- zincblende InP (space group F4̄3m, #216): LDA (remark: without LO-TO splitting) highest-frequency Γ mode without LO–TO splitting 304 cm^-1 [lab value: highest zone-centre phonon = 306.9 cm⁻¹ (zinc blende (B3), confocal micro-Raman)]
- SrPd₂SnSi (space group P4/nmm, #129): PBEsol with spin–orbit coupling ωp 4.7 eV, rms Fermi velocity 0.60 ×10⁶ m/s, logarithmic average phonon frequency ω_log 9.5 meV, λ-weighted rms phonon frequency √⟨ω²⟩ 14 meV, product λ⟨ω²⟩ of electron-phonon coupling strength and mean-square phonon energy 120 meV², phonon energy ħω where cumulative λ(ω) reaches λ/2 9.0 meV
- LaZrTaIr₂ (space group I4̄m2, #119): r2SCAN density of states at the Fermi level 0.55 per eV per atom
- BaHfSi₃O₉ (space group P6̄c2, #188), hafnium antisite on the silicon site: r²SCAN with HSE06 band edges no-phonon line energy for electron trapping by the defect in charge state +1 5.53 eV, Franck–Condon relaxation energy on electron trapping by the +1 charge state 1.47 eV, avg. phonon energy (e⁻ capture at q = +1) 67 meV, lower bound on the Huang–Rhys factor S for electron capture in charge state +1 21.7, classical activation energy for non-radiative electron capture by a centre of charge +1 2.82 eV, Eem (radiative e⁻ capture, initial charge +1) 4.06 eV
- Ta₄V₂C₃S₃ (space group C2/c, #15): r2SCAN principal component of the electric field gradient at the vanadium site 0.64 ×10²¹ V/m², asymmetry parameter η of the V EFG tensor 0.13, V quadrupolar coupling magnitude 0.809 MHz, highest V NQR frequency 0.173 MHz
- Rb2NaTlF6 (space group Fm-3m): r2SCAN ratio of bulk to shear moduli (K/G) 1.90, longitudinal speed of sound 3.80 km/s, transverse sound velocity 2.11 km/s, average sound velocity 2.35 km/s, Debye temperature TD 272 K, minimum lattice contribution to the thermal conductivity 0.67 W/m·K
- LiYB₄ (space group Cmmm, #65), (201) face: r2SCAN surface energy γ 1.17 J/m2
- VP₂O₇ (space group P2₁, #4), V 2p core level, reference: vanadium, in space group 229: r2SCAN initial-state component of the XPS chemical shift 2.18 eV
- 9R-ZnS: GW (G0W0@r²SCAN) calculated energy band gap 3.64 eV [lab value: ZnS (β, F-43m): band gap = 3.6 eV (0 K)]
- cassiterite (SnO₂), indium substituting for tin neighboring an interstitial hydrogen atom: PBE0 pairing energy ((In_{Sn}–Hᵢ)¹⁺ from In_{Sn}⁰ + Hᵢ¹⁺, energy cost of separating the pair) 0.35 eV, pairing energy ((In_{Sn}–Hᵢ)⁰ from In_{Sn}¹⁻ + Hᵢ¹⁺, energy cost of separating the pair) 0.63 eV
- H10B2N2 (space group Pc): r²SCAN+rVV10 stiffness coefficient c44 3.7 GPa, stiffness coefficient c55 16.7 GPa, stiffness coefficient c66 10.9 GPa, stiffness coefficient c15 6.7 GPa, stiffness coefficient c25 -3.7 GPa, stiffness coefficient c35 7.4 GPa
- HfNbNi2 (space group P4/nmm): r2SCAN density 10.82 g/cm^3, E_hull (compound itself excluded from the hull) 99 meV atom⁻¹, cohesive energy per atom 5.80 eV atom⁻¹, DOS at the Fermi level 0.89 per eV per atom